Calculations on chalcopyrite CuSe2Tl with PET-OMAD-S (machine-learned potential) yield a second-order elastic constant C44 of 26.77 GPa, a νH of 0.352, a longitudinal wave speed cL in a polycrystal of 3.352 km s⁻¹, a polycrystalline transverse sound velocity of 1.600 km s⁻¹ and a θD from the mean sound velocity of 183.0 K. Calculations on intermetallic IrCu (space group No. 187) with PET-OMAD-S (machine-learned potential) yield a second-order elastic constant C44 of 67.78 GPa, a νH of 0.329, a longitudinal wave speed cL in a polycrystal of 4.810 km s⁻¹, a polycrystalline transverse sound velocity of 2.429 km s⁻¹ and a θD from the mean sound velocity of 345.1 K. Calculations on B1 CNb with PBEsol yield a second-order elastic constant C44 of 172.9 GPa, a νH of 0.227, a longitudinal wave speed cL in a polycrystal of 8.765 km s⁻¹, a polycrystalline transverse sound velocity of 5.209 km s⁻¹ and a θD from the mean sound velocity of 772.3 K. Experimentally, CNb (Fm-3m) has a C44 of 150 GPa (rock salt, single crystal), a Poisson's ratio of 0.227 and a Debye temperature of 742 K (from elastic constants, per gram-atom of alloy). With PET-OMat-S (machine-learned potential), we obtain for AlNbC2 (space group P3m1) (remark: doubtful) a second-order elastic constant C44 of 105.0 GPa, a νH of 0.303, a longitudinal wave speed cL in a polycrystal of 8.095 km s⁻¹, a polycrystalline transverse sound velocity of 4.301 km s⁻¹ and a θD from the mean sound velocity of 616.5 K. Calculations on chalcopyrite AgAlS2 (space group No. 122) with PBEsol yield a second-order elastic constant C44 of 25.67 GPa, a frequency of the highest optical mode at Γ in the computed cell of 435.2 cm-1, a νH of 0.370, a longitudinal wave speed cL in a polycrystal of 5.073 km s⁻¹, a polycrystalline transverse sound velocity of 2.302 km s⁻¹ and a θD from the mean sound velocity of 281.5 K. With SevenNet-0+D3(BJ) (machine-learned potential), we obtain for Al4Te2SeS (space group P3m1) a second-order elastic constant C44 of 9.15 GPa and a νH of 0.323. Calculations on scheelite-type O4PbW with PET-OMAD-S (machine-learned potential) yield a second-order elastic constant C44 of 21.61 GPa, a νH of 0.352, a longitudinal wave speed cL in a polycrystal of 3.448 km s⁻¹, a polycrystalline transverse sound velocity of 1.648 km s⁻¹ and a θD from the mean sound velocity of 224.5 K. With PET-OMAD-S (machine-learned potential), we obtain for HfMoN (hafnium molybdenum nitride) (space group No. 156) a second-order elastic constant C44 of 67.91 GPa, a νH of 0.323, a longitudinal wave speed cL in a polycrystal of 5.427 km s⁻¹, a polycrystalline transverse sound velocity of 2.775 km s⁻¹ and a θD from the mean sound velocity of 390.1 K. Calculations on intermetallic MgRu2 (space group No. 227) with PBEsol yield a second-order elastic constant C44 of 65.92 GPa, a max. atomic spin moment ms of 0.396 μ_B, a polarization-averaged intraband plasma energy of 4.828 eV, a ρ × λ (directional average) of 8.372 10⁻¹⁶ Ω m² and a νH of 0.409. With PET-OMAD-S (machine-learned potential), we obtain for SrRu2P2 (strontium ruthenium phosphide) (space group No. 139) a second-order elastic constant C44 of 40.61 GPa, a νH of 0.234, a longitudinal wave speed cL in a polycrystal of 4.972 km s⁻¹, a polycrystalline transverse sound velocity of 2.928 km s⁻¹ and a θD from the mean sound velocity of 370.7 K. With PET-OMat-S (machine-learned potential), we obtain for TaHf2C3 (tantalum hafnium carbide) (space group No. 164) a second-order elastic constant C44 of 203.6 GPa, a νH of 0.207, a longitudinal wave speed cL in a polycrystal of 6.169 km s⁻¹, a polycrystalline transverse sound velocity of 3.748 km s⁻¹ and a θD from the mean sound velocity of 538.0 K. Calculations on rock-salt INa (under 0.5 GPa pressure) with PBEsol yield a second-order elastic constant C44 of 7.02 GPa, a νH of 0.283, a longitudinal wave speed cL in a polycrystal of 2.925 km s⁻¹, a polycrystalline transverse sound velocity of 1.609 km s⁻¹ and a θD from the mean sound velocity of 168.6 K. In experiments on INa (Fm-3m) at ambient pressure, the Poisson's ratio is 0.28 (single crystal, 300 K, isotropic average of handbook single-crystal elastic constants). In experiments on INa (NaCl structure, Fm-3m) at ambient pressure, the C44 is 7.4 GPa (single crystal, 298 K, adiabatic, ultrasonic), the longitudinal speed of sound is 2.731 km/s (polycrystal, derived from elastic constants and density, VRH average), the transverse speed of sound is 1.518 km/s (polycrystal, derived from elastic constants and density, VRH average) and the Debye temperature is 156.1 K (from elastic constants). With PET-OMAD-S (machine-learned potential), we obtain for calcite-type BLuO3 a second-order elastic constant C44 of 26.22 GPa, a νH of 0.371, a longitudinal wave speed cL in a polycrystal of 4.757 km s⁻¹, a polycrystalline transverse sound velocity of 2.151 km s⁻¹ and a θD from the mean sound velocity of 319.1 K. Calculations on Ta2WCN2 (space group P3m1) with SevenNet-0 (machine-learned potential) yield a second-order elastic constant C44 of 80.76 GPa, a νH of 0.309, a longitudinal wave speed cL in a polycrystal of 5.194 km s⁻¹, a polycrystalline transverse sound velocity of 2.729 km s⁻¹ and a θD from the mean sound velocity of 408.9 K. Calculations on ZnO (space group F-43m) with PBEsol yield a second-order elastic constant C44 of 62.93 GPa, a νH of 0.379, a longitudinal wave speed cL in a polycrystal of 5.886 km s⁻¹, a polycrystalline transverse sound velocity of 2.602 km s⁻¹ and a θD from the mean sound velocity of 384.2 K. In the lab, ZnO (P63mc) shows a longitudinal speed of sound of 6350 m/s and a Debye temperature of 440 K (calorimetric, adiabatic calorimetry below 20 K). In the lab, ZnO (wurtzite, P63mc) shows a Poisson's ratio of 0.356 (single crystal, average computed from measured stiffnesses). In the lab, ZnO (zincite, P63mc) shows a transverse speed of sound of 2.803 km/s (polycrystal, 298 K, 99% dense, ultrasonic interferometry). With PBEsol, we obtain for gray antimony (Sb) (under 1 GPa pressure) a second-order elastic constant C44 of 46.44 GPa, a νH of 0.250, a longitudinal wave speed cL in a polycrystal of 3.615 km s⁻¹, a polycrystalline transverse sound velocity of 2.087 km s⁻¹ and a θD from the mean sound velocity of 224.1 K. In the lab, Sb (R-3m) at ambient pressure shows a C44 of 39.3 GPa (single crystal, 295 K), a longitudinal speed of sound of 3420 m/s and a Debye temperature of 200 K (0 to 300 K, approximate value). In the lab, Sb (rhombohedral, R-3m) at ambient pressure shows a Poisson's ratio of 0.33 (polycrystal, derived from measured elastic moduli). In the lab, Sb (α-As type, R-3m) at ambient pressure shows a transverse speed of sound of 1800 m/s, or 1.8 km/s.